Simulation summary

orthorhombic Cu2SbAs in Amm2 by r2SCAN → avg. Bader vol. (Cu) 14.3 Å^3, avg. Bader vol. (Sb) 25.4 Å^3, avg. Bader vol. (As) 22.8 Å^3
tetragonal CdCuAgSiS4 in I-4, missing Cu atom (V_Cu), in the growth that favours it most by r2SCAN with HSE06 band edges → E_form (EF at midgap) 0.11 eV
orthorhombic MnBaO2Br in Cmcm, at 600 K by r2SCAN+U → median group velocity of heat-carrying phonons along the direction of lowest thermal conductivity 1.3 km/s, median heat-carrier lifetime in the least thermally conductive direction 5.5 ps
hexagonal CuY3SiS7 in P6_3, Zr dopant on an Y site (Zr_Y) by HSE06 (remark: further charges may be stable) → trap level Et − Ev (+/0) 1.97 eV, trap depth Ec − Et (+/0) 0.78 eV
triclinic Ba3V2O18P4 in P-1 by r2SCAN → specific isochoric heat capacity cv at T = 298 K 0.493 J g⁻¹ K⁻¹
La2AsTe in P4/mmm by PBEsol → D(E) averaged from about 0.2 eV below to about 0.2 eV above EF 0.406 states/eV per atom, mean magnitude of the group velocity on the Fermi surface 6.442 10⁵ m/s, shear modulus (VRH average) 36.12 GPa, E_Hill 91.99 GPa, elastic stiffness c11 114.3 GPa, elastic stiffness c12 71.32 GPa
monoclinic aluminium orthoborate in Cc by r2SCAN → V/N 11.4 Å^3/atom; vs experiment: AlBO3 (R-3c): volume = 7.91 Å³/atom (diffraction)
hexagonal In3IrRh2Mg3 in P-62m by r2SCAN → real permittivity ε′ at 633 nm 1.7, Im(ε) at 633 nm 13
tetragonal Zn2CdBe2Te5 in I-4m2 by r2SCAN+D4 → V/N 27.0 Å^3/atom
tetragonal Bi2LaO4Te in P4/mmm by r2SCAN → theoretical Eg^SOC 0.00 eV
monoclinic Ag2I2Cl5 in C2/m by r2SCAN+rVV10 → shortest I–Cl distance 2.42 Å, shortest Ag–Cl distance 2.53 Å
junction between LaScO3 and PbHf0.75Sn0.25O3, strained to PbHf0.75Sn0.25O3 (001) by a dielectric-dependent hybrid with spin–orbit coupling (remark: this method failed a lab check: barrier for electrons) → CBM of PbHf0.75Sn0.25O3 relative to LaScO3 -1.850 eV
Ti3AuN in Pm-3m, +2% biaxial strain in the (001) plane by PBEsol → V/N 14.0 Å^3/atom
orthorhombic IrNi2Mo in Pnma by r2SCAN → plasma energy ħω_p 3.11 eV, r.m.s. Fermi speed 2.58 ×10⁵ m/s, ρ0λ product 14.7 ×10⁻¹⁶ Ω m², lowest plasma frequency ωp 2.57 eV, plasma frequency along the direction where it is highest 3.45 eV, electrical resistivity times electron mean free path (ρ·λ) for transport along the best axis 11.6 ×10⁻¹⁶ Ω m²
1L PtS2 contacted by Cu(100) by r2SCAN+rVV10 → Wad (unrelaxed) 1.344 J/m2, vertical distance between the monolayer and the surface 2.074 Å, WF of the contact 4.651 eV
Ba(OH)2·H2O in Pmc21 by HSE06 → theoretical min. direct gap 6.21 eV, theoretical Eg^SOC 6.14 eV
CaLa4Au5 in P4/mmm by r2SCAN → Ca 3d PDOS at EF (states/eV/Ca atom) 0.41, La 5d PDOS at EF (states/eV/La atom) 0.97, La 4f PDOS at EF (states/eV/La atom) 0.14, Au 5d PDOS at EF (states/eV/Au atom) 0.090
NaSrB5O9 in P21/c by r2SCAN → electron effective mass 0.64 m_e
rhombohedral SnSi3CGe3 in R3m by HSE06 → E_form 0.22 eV/atom
Im-3m Cr(110) on Pm-3m RbGeI3(110) by r2SCAN+rVV10 (remark: this method failed a lab check: work of separation) → work of separation (WoS) 1.57 J/m2
orthorhombic ZrCuKSe3 in Cmcm by r2SCAN → Fröhlich α (holes) 2.11, polaron binding energy Ep (holes) 44 meV, m* (hole polaron) 0.74 m_e, averaged LO-phonon energy ELO 21 meV
LaAg2MnCl8 in P-1 by r2SCAN+U+rVV10 → site-resolved magnetic moment (Mn) 3.83 Bohr magnetons
monoclinic AlGaPBi in Cc by PBEsol+D3(BJ) → V/N 24.7 Å^3/atom
monoclinic Al2Ca3As4 in C2/c, missing As atom (V_As), site 8f at 0.15 0.09 0.94, in the growth that favours it most by r2SCAN with HSE06 band edges (remark: further charges may be stable) → formation energy in the +3 charge state with the Fermi level at the valence band maximum 1.27 eV, formation energy in the +2 charge state with the Fermi level at the valence band maximum 1.12 eV, formation energy in the +1 charge state with the Fermi level at the valence band maximum 1.00 eV, formation energy in the 0 charge state with the Fermi level at the valence band maximum 2.00 eV, formation energy in the -1 charge state with the Fermi level at the valence band maximum 3.27 eV, formation energy in the -2 charge state with the Fermi level at the valence band maximum 4.86 eV